Simulation summary

When orthorhombic Al4As4InN (space group Imm2, no. 44) is calculated with r2SCAN+SOC, the volume is 21 Å³/atom.

When tetragonal As2Cu4Sc (space group P42/mnm, no. 136) is calculated with PBEsol, the volume is 14 Å³/atom.

We ran r2SCAN on orthorhombic Ag3BaSr (space group Cmcm, no. 63) and found that its volume is 31 Å³/atom.

When cubic cesium silver bismuth bromide (+0.5% biaxial strain in the (001) plane) is calculated with PBEsol, the volume is 35 Å³/atom.

We ran OFR2 on rhombohedral Pd3PtSr2 (space group R-3m, no. 166) and found that its volume is 20 Å³/atom.

We ran r2SCAN on rhombohedral NbO12Sc6 (space group R-3, no. 148) and found that its volume is 11 Å³/atom.

We ran r2SCAN on SeO3 (space group R-3c) and found that its volume is 10 Å³/atom. When SeO3 (P-421c) is measured, the volume is 15.32 Å³/atom (diffraction).

When tetragonal Mo3RuV4 (space group P4/mmm, no. 123) is calculated with PET-OMat-S (machine-learned potential), the volume is 14 Å³/atom.

When orthorhombic Fe6MoTi5 (space group Immm, no. 71) is calculated with SevenNet-0 (machine-learned potential) (remark: doubtful: it relaxed to a cell whose proportions differ from the given one's by over 8%), the volume is 13 Å³/atom.

When Ti5Si (space group R32) (at 7.5 GPa) is calculated with PBEsol, the volume is 15 Å³/atom.

When InLaCuGa2 (space group I-4m2) is calculated with AM05, the volume is 20 Å³/atom.

When AgCNS (space group Cm) is calculated with HSE03, the volume is 24 Å³/atom. As measured, AgCNS (C2/c) has a volume of 18.00 Å³/atom (293 K, diffraction).

When orthorhombic C4MoTa2V (space group Pmm2, no. 25) is calculated with LDA, the volume is 10 Å³/atom.

When orthorhombic Ga2MgN4Si (space group Pmn21, no. 31) is calculated with r2SCAN, the volume is 11 Å³/atom.

We ran HSE06 on monoclinic CuGa2LiS2Se2 (space group C2, no. 5) (-1.2% biaxial strain in the (010) plane) and found that its volume is 21 Å³/atom.

When rhombohedral bismuth selenide is calculated with r2SCAN, the volume is 30 Å³/atom. Experimentally, it has a volume of 28.38 Å³/atom (diffraction).